Simulation summary

Calculations on Ba2Mg3Zn in R-3m with r2SCAN+rVV10 yield a mass per unit volume of 3.67 g cm⁻³, a crystal binding energy relative to isolated atoms of 2.00 eV/atom and a total density of states (TDOS) at E_F of 1.207 per eV per atom.

Calculations on CdPbO2F2 in Fdd2 with r²SCAN yield a mass per unit volume of 7.88 g cm⁻³, a formation energy ΔE_cp relative to the most competing phases of 62 meV per atom and a crystal binding energy relative to isolated atoms of 3.56 eV/atom.

With PBEsol, we obtain for B3 beryllium selenide (under biaxial strain of -2.25% in the (001) plane, other dimensions fixed) a calculated direct band gap of 4.605 eV. Experimentally, unstrained BeSe (zincblende, F-43m) has a smallest direct gap of 5.5 eV (direct gap at zone centre).

With HSE06, we obtain for ZB indium phosphide a calculated energy gap of 1.42 eV. Experiment gives it a band gap of 1.34 eV (zincblende, 300 K, direct).

With r2SCAN+rVV10, for the best-conducting or the mean polarisation, we obtain for calcium carbide (CaC2) in Immm a photon energy at which the interband ε_2 reaches 1 for the best-conducting or the mean polarization of 1.34 eV and an E_pl of the lowest plasmon mode (best-conducting or average polarization) of 1.66 eV.

With PBEsol, we obtain for boron nitride (BN) in F-43m (at 8 gigapascals) a V/N of 5.8 Å³ per atom. When BN (F-43m) at ambient pressure is measured, the volume is 5.91 Å³/atom (diffraction).

With r2SCAN+rVV10, we obtain for indium(I) chloride (InCl) in P4/nmm a calculated difference between the minimum direct gap and the fundamental band gap of the freestanding monolayer of 0.03 eV, an ionisation energy of a free-standing layer of 5.56 eV, a vacuum-level shift from one side of a freestanding layer to the other of 0.00 eV, a calculated band gap shift of the free-standing single layer relative to the bulk of 1.48 eV and a 2D magnetization M_2D of a freestanding layer of 0 μB per nm².

Calculations on AlSb in F-43m (at 8 GPa) with LDA yield a calculated direct band gap of 2.292 eV. Measurements on AlSb (zincblende, F-43m) at ambient pressure find a smallest direct gap of 2.22 eV (298 K, electroreflectance).

With HSE06, we obtain for Rb2Hf(BO3)2 in R-3m a calculated energy gap of 5.77 eV.

Calculations on PdMg2Eu in Cmcm with PBE yield a modulus of rigidity of 21 GPa and a Young's modulus of 55 GPa.

Calculations on hafnium disulfide (HfS2) in P6_3/mmc with HSE06+D3 yield a net magnetization of 0.00 μ_B/atom.

With r²SCAN, we obtain for W7Os3B2C6 in P3m1 a mass per unit volume of 16.51 g cm⁻³, a formation energy ΔE_cp relative to the most competing phases of 56 meV per atom, a crystal binding energy relative to isolated atoms of 7.81 eV/atom and a total density of states (TDOS) at E_F of 0.25 per eV per atom.